DFT results

Mg2V2O7 (P-1) by DFT (r2SCAN) => electron self-trapping energy 0.83 eV, depth of the self-trapped electron's level 1.78 eV, self-trapping energy of an electron on a metal or metalloid 0.83 eV
KFe4(PO4)3 (P21/c) by hybrid DFT (HSE06) => sizes of the largest moments within atomic spheres (Fe) 3.44 μB
TlSbF6 (R-3m), (11-20) surface by r2SCAN+rVV10 => surface energy 0.19 J/m²
La<sub>2</sub>PtAu (R-3m) by PET-OMat-S (machine-learned potential) => volume 28.9 Å³ per atom
C<sub>6</sub>H<sub>4</sub>N<sub>2</sub>O<sub>7</sub> (P2<sub>1</sub>) by hybrid DFT (HSE06) => calculated least direct gap 3.09 eV, calculated band gap with spin-orbit coupling 3.09 eV
CuAsSe (Pnma) by DFT (r2SCAN) => sunlight absorbed by an opaque piece 62 %, daylight through a 10 nm film 34 %, width of hyperbolic range 0.00 eV, mean interband ε2 from 800 to 2500 nm 9.6
Co<sub>2</sub>Pd (P-3m1) by DFT (r2SCAN) => unscreened plasma energy of free electrons 6.61 eV, least unscreened plasma energy over polarisations 5.66 eV, plasmonic quality −ε1/ε2 at 633 nm 0.84, sunlight absorbed by an opaque piece 26 %, daylight through a 10 nm film 20 %, width of hyperbolic range 0.00 eV
ordered Mg<sub>0.25</sub>Cd<sub>0.75</sub>Te (I-42m), under biaxial strain of -1.5% in the (110) plane by DFT (r2SCAN) => hole mass (harmonic mean over directions) 0.304 m_e, energy relative to the unstrained cell 3.381 meV/atom, mean in-plane stress, positive in tension -0.956 GPa
ZnIr<sub>2</sub>Se<sub>4</sub> (Fd-3m), valence-band holes by r2SCAN+SOC (remark: The undoped crystal's own electrons and holes change the coefficient by 10 μV/K or more up to 10¹⁸ per cm³ at 600 K and up to 10¹⁹ at 900 K, and the second set's often at heavier doping and lower temperature too. Those values, of which some even have their sign reversed, hang on the gap, and on giving electrons and holes the same relaxation time. r2SCAN usually makes a gap too narrow. HSE06 gives these bands a gap of 1.59 eV) => Seebeck coefficient at 600 K (doping 1e+18 per cm³) 765 μV/K, Seebeck coefficient at 600 K (doping 1e+19 per cm³) 590 μV/K, Seebeck coefficient at 600 K (doping 1e+20 per cm³) 392 μV/K, Seebeck coefficient at 600 K (doping 1e+21 per cm³) 194 μV/K
Ca<sub>2</sub>Ga<sub>3</sub> (Immm), (121) surface plane by DFT (r2SCAN) => work function 3.23 eV
LaAlGe (I4<sub>1</sub>md), keeping the LaNiGe lattice by DFT (PBEsol) => calculated band gap 0.00 eV [expt.: unstrained LaAlGe (I41md): band gap = 0 eV (a metal, no gap)]
TaPdAl<sub>2</sub> (P4/mmm) by DFT (r2SCAN) => mean Bader basin volume (Ta) 20.1 Å³, mean Bader basin volume (Pd) 21.5 Å³, mean Bader basin volume (Al) 9.9 Å³